In the laboratory, BaBiO3 (P21/c, 20 atoms per cell, diffraction) shows a volume of the unit cell of 327.2 Å³. According to lab measurements, C10H10Br4Cl2N2O2U (P-1, Z = 1, 293 K, diffraction) has a volume of the unit cell of 491 Å³. In the laboratory, YPd2Pb (Fm-3m, 16 atoms per cell, powder X-ray diffraction) shows a volume of the unit cell of 312.5 Å³. According to lab measurements, KBa2P5O15 (Pc, Z = 2, diffraction) has a volume of the unit cell of 682.1 Å³. In the laboratory, BaMnO3 (P63mc, Z = 2, powder X-ray diffraction) shows a volume of the unit cell of 135.5 Å³. In the laboratory, Tb5Pd2In4 (Pbam, Z = 2, 295 K, powder XRD) shows a volume of the unit cell of 530.2 Å³. In the laboratory, ZnC6O6N2H6 (P-1, Z = 1, 293 K, diffraction) shows a volume of the unit cell of 203.9 Å³. In the laboratory, Ti2Rb(PO4)3 (rhombohedral, R-3c, hexagonal axes, 108 atoms per cell) shows a volume of the unit cell of 1415 Å³. According to lab measurements, HgSb2O6 (PbSb2O6 type, P-31m, 9 atoms per cell) has a volume of the unit cell of 115.7 Å³. In the laboratory, CuC6O2N10H8 (P21/c, 54 atoms per cell, 293 K, diffraction) shows a volume of the unit cell of 514.6 Å³. In the laboratory, CdAl2Te4 (defect chalcopyrite, I-4, 14 atoms per cell, 298 K, structure assignment uncertain) shows a volume of the unit cell of 441.2 Å³. In the laboratory, Ca2SiO4 (Pnma, Z = 4, diffraction) shows a volume of the unit cell of 384.1 Å³.